Calculated properties

[GGA-PBE] tetragonal Al1 Hg2 K1 Te4 (space group I-42d, No. 122): magnetic moment = 0.00 μB per atom
[HSE] hexagonal As1 K1 Sn1 (space group P6₃mc, No. 186): computed band gap = 0.80 eV; vs experimental value: optical gap = 0.65 eV (from a Tauc plot for an indirect gap, at an unstated temperature, by diffuse reflectance)
[DD-r2SCANH with spin-orbit coupling] delafossite silver indium oxide (space group R-3m, No. 166): computed band gap = 2.23 eV; vs experimental value: band gap = 2.05 eV (3-layer polytype, powder, diffuse reflectance)
[GGA-PBEsol] Al4Sb3P (space group P-43m): formation energy = -0.18 eV per atom
[r2SCAN+U] monoclinic Co1 Cu1 F6 (space group C2, No. 5): density = 4.54 g/cm³, energy above competing phases = 20 meV/atom
[r²SCAN] tetragonal O4 Ra1 Sn1 Sr1 (space group P4/nmm, No. 129): formation energy = -2.56 eV per atom
[r2SCAN+rVV10] trigonal Ca1 Ga1 H1 Si1 (space group P3m1, No. 156): magnetic moment = 0.00 μB per atom
[r²SCAN] tetragonal F1 Hg1 Sb1 Sr1 (space group P4/nmm, No. 129): formation energy = -1.82 eV per atom
[HSE] monoclinic B3 Dy3 Na2 O10 (space group Cm, No. 8) (remark: 4f levels left out): computed least direct gap = 5.21 eV
[MS2] 2H-elemental silicon, +1% [11-20] uniaxial strain: volume = 20.2 Å³ per atom; vs experimental value: unstrained Si (Fd-3m): volume = 20.02 Å³/atom (diffraction)
[r2SCAN, for the best-conducting or the mean polarisation] rhombohedral Cu8 Li15 Sn6 (space group R-3m, No. 166): energy of the lowest plasmon for the best-conducting or the mean polarisation = 2.48 eV
[r²SCAN] BeMnF4 (space group I41/a): formation energy = -3.17 eV per atom
[GGA-PBEsol] AgCuS (space group Cmcm): lattice constant a = 3.905 Å, lattice constant b = 6.726 Å, lattice constant c = 8.048 Å, density = 6.392 g/cm³, mean distance to the nearest neighbour = 2.297 Å; vs experimental value: a = 4.06, b = 6.66, c = 7.99 Å (diffraction, on the paper's own axes), density = 6.194 g/cm³ (stromeyerite, X-ray density)
[BLYP] Ni3Al4 (space group C2/m), (001) surface, 4.5 Å film: density of states within about 0.2 eV of the Fermi level = 0.566 states/eV per atom
[HSE] cubic As1 Cl3 Sr3 (space group Pm-3m, No. 221): volume = 32.4 Å³ per atom
[LDA] tetragonal Ge1 Si1 Sn2 (space group P-4m2, No. 115), under 6 GPa pressure: lowest optical phonon at the zone centre (negative if imaginary) = 48.62 cm⁻¹
[r2SCAN+U] Ca2NiF7 (space group C2/m): formation energy = -3.21 eV per atom
[GGA-PBEsol] hexagonal Cu2 Pd1 Sn1 (space group P-6m2, No. 187): density = 8.905 g/cm³, mean distance to the nearest neighbour = 2.476 Å, lattice constant a = 3.972 Å, lattice constant c = 4.808 Å, mean distance from the Pd site to its 6 nearest neighbours = 2.579 Å
[GGA-PBEsol] InN (indium mononitride), (0001)-plane biaxial strain: -3%: lattice constant a = 3.425 Å, lattice constant c = 5.837 Å, density = 7.215 g/cm³, mean distance to the nearest neighbour = 2.124 Å, shortest distance from N to its first shell of neighbours = 2.124 Å, longest distance from N to its first shell of neighbours = 2.142 Å; vs experimental value: unstrained InN (wurtzite, P63mc): a = 3.544 Å (300 K), density = 6.88 g/cm³ (300 K)
[r2SCAN+D4] monoclinic Cl₂·H₂O (space group P2/c, No. 13): density = 1.91 g/cm³, energy above competing phases = 46 meV/atom
[G0W0@r2SCAN (with r2SCAN's spin-orbit coupling added)] orthorhombic Cd₃(BO₃)₂ (cadmium orthoborate) (space group Pnnm, No. 58): computed least direct gap by G0W0 with spin-orbit coupling = 3.85 eV, computed excess of the least direct gap over the band gap by G0W0 with spin-orbit coupling = 0.00 eV
[GGA-PBE] NiAs-type PtSn (space group P63/mmc): density of states within about 0.2 eV of the Fermi level = 0.393 states/eV per atom, mean Fermi velocity = 9.225 10⁵ m/s
[r²SCAN] LiScO2 (space group R-3m): density = 3.44 g/cm³, cohesive energy = 6.03 eV/atom
[r²SCAN] cubic Br3 Cl1 Cu4 (space group P-43m, No. 215) (remark: doubtful: it includes the strain energy of another functional's geometry): energy of mixing from CuBr and CuCl in the F-43m structure = 2.464 meV/atom
[MACE-MPA-0 (machine-learned potential)] trigonal Cr5 Te8 (space group P-3m1, No. 164): volume = 25.9 Å³ per atom
[GGA-PBEsol] tetragonal Ru2 Ta1 Ti1 (space group P4/mmm, No. 123): phonon-limited resistivity at 300 K = 37.2 μΩ cm
[r2SCAN fit to orders] cubic Ca1 Cd1 Cr4 Te8 (space group F-43m, No. 216): magnon bandwidth by the fit to orders = 111 meV, Curie-Weiss temperature by the fit to orders = 426 K, spin-wave stiffness by the fit to orders = 137 meV Å²
[r2SCAN+rVV10] triclinic Cu1 La2 Mn1 O6 (space group P-1, No. 2): density = 7.06 g/cm³, cohesive energy = 6.09 eV/atom
[r2SCAN+rVV10] tetragonal Na2 Pd1 Sn3 (space group P4/mmm, No. 123): density = 6.12 g/cm³, energy above competing phases = 54 meV/atom, cohesive energy = 3.17 eV/atom, states at Fermi level = 0.31 per eV per atom
[LDA] rhombohedral Al2 Mg1 N2(11-20) surface (space group R-3m, No. 166), 6.1-Å-thick slab: surface electron affinity = 3.20 eV
[GGA-PBE] rhombohedral neodymium oxide fluoride: density = 6.49 g/cm³, energy above competing phases = -48 meV/atom; vs experimental value: NdOF (phase not stated): density = 6.69 g/cm³
[r²SCAN] 27R-carborundum, +1.5% [0001] uniaxial strain: computed band gap = 2.32 eV; vs experimental value: unstrained SiC (phase not stated): band gap = 3.0 eV (indirect)